Calculated properties

- vulcanite CuTe in Pmmn: BLYP formation energy -0.07 eV per atom [experimental value: formation enthalpy -0.1202 eV/atom (powder, 298 K, high-speed emf)]
- CdCuO<sub>4</sub>Pd in Imma: DFT-r2SCAN formation energy -0.81 eV per atom
- Ag<sub>2</sub>MgS<sub>4</sub>Sn in I-42m: PET-OMAD-S (machine-learned potential) formation energy -0.54 eV per atom
- AlGaB4 in Fmm2: DFT-HSE06 (remark: doubtful: it includes the strain energy of another functional's geometry) formation energy 0.18 eV per atom
- GeIrSr<sub>2</sub> in R3m: optB88-vdW formation energy -0.53 eV per atom
- Ag<sub>5</sub>Ba<sub>2</sub>SSe<sub>5</sub>Y in Cm: DFT-PBEsol formation energy -1.02 eV per atom
- MgCu4Ga in F-43m: DFT-r2SCAN formation energy -0.09 eV per atom
- CoGeMnTi in F-43m: WC formation energy -0.49 eV per atom
- C<sub>18</sub>H<sub>15</sub>NO<sub>4</sub> in P-1: r2SCAN+rVV10 formation energy -0.20 eV per atom
- Ba4Y3F17 in P1: DFT-r2SCAN formation energy -4.38 eV per atom
- Y2Ir in Pnma: DFT-r2SCAN formation energy -0.74 eV per atom
- Cl<sub>3</sub>V in R-3, 2D slab, 1 layer: vdW-DF2 (remark: doubtful: it includes the strain energy of another functional's geometry) formation energy -1.56 eV per atom
- NbPt5Cu in P4/mmm: DFT-r2SCAN formation energy -0.43 eV per atom
- AuCaRbS<sub>2</sub> in Cmme: WC (remark: doubtful: it includes the strain energy of another functional's geometry) formation energy -1.22 eV per atom
- AcGe<sub>3</sub>Tc in Pm-3n: DFT-r2SCAN formation energy -0.42 eV per atom
- ordered SrAgSi<sub>0.5</sub>Ge<sub>0.5</sub> in P4mm: mBEEF formation energy -0.34 eV per atom
- LuPd2Ga2 in I4/mmm: DFT-r2SCAN formation energy -0.76 eV per atom
- As<sub>2</sub>Ca<sub>2</sub>Fe<sub>2</sub>LaLuN<sub>6</sub>Nb<sub>2</sub>SSr in I4mm: DFT-r2SCAN formation energy -1.36 eV per atom
- Au<sub>2</sub>CaS<sub>4</sub>Sn in I222: r2SCAN+rVV10 formation energy -0.75 eV per atom
- ordered ZnSiP<sub>1.5</sub>Sb<sub>0.5</sub> in C2: DFT-PBEsol formation energy -0.19 eV per atom
- ordered Ge<sub>0.125</sub>Si<sub>0.875</sub>C in F-43m: r2SCAN+rVV10 formation energy -0.24 eV per atom
- CuMnO2 in C2/m: optB86b-vdW formation energy -1.34 eV per atom
- Al<sub>3</sub>BaMg in I-4m2: DFT-r2SCAN formation energy -0.23 eV per atom
- Au<sub>4</sub>V in I4/m: DFT-r2SCAN formation energy -0.09 eV per atom
- Tl2LiAgI2Cl2 in Pmm2: vdW-DF-cx formation energy -0.96 eV per atom
- CsPtUTe3 in Cmcm: r2SCAN+rVV10 formation energy -0.95 eV per atom
- Co<sub>2</sub>PtSc in P4/mmm: DFT-HSE06 formation energy -0.71 eV per atom
- Tl3PbU3Se8 in R-3m: r2SCAN+rVV10 formation energy -1.11 eV per atom
- YHgPb in P63mc: DFT-HSE06 formation energy -0.41 eV per atom
- Te<sub>8</sub>V<sub>5</sub> in C2/m: DFT-r2SCAN formation energy -0.55 eV per atom
- Sr2GeSb2 in P21/c: r2SCAN+rVV10 formation energy -0.89 eV per atom
- Ba2MgTe3O12 in R-3m: DFT-r2SCAN formation energy -1.84 eV per atom